crystal; space group; system; method; remark; largest spin moment on one atom [μB]; observed
FeAsO4; Pmn2_1, #31; -; DFT-PBEsol; not the ground state; 3.994; FeAsO4 (P21/c): ordered moment 4.01 μB (for Fe, 4.2 K, time-of-flight neutron powder diffraction)
ZrMn2S6; P-3m1; -; DFT (r2SCAN); -; 3.309; -
FeI3; P-31m, #162; -; DFT (LDA); -; 2.788; -
CuGe2O5; P-1, #2; keeping the CdGe2O5 lattice; revPBE0; -; 0.784; -
K2Mn2STeSe; Cm, #8; -; hybrid DFT (HSE06); -; 4.465; -
RuInO4; P2/c, #13; (001)-oriented surface, 5.2 Å thick film; DFT (r2SCAN); not the ground state; 0.535; -
MnGa2O4; C2/m, #12; (110)-oriented surface, 14.3 Å thick film; hybrid DFT (HSE06); not the ground state; 4.417; -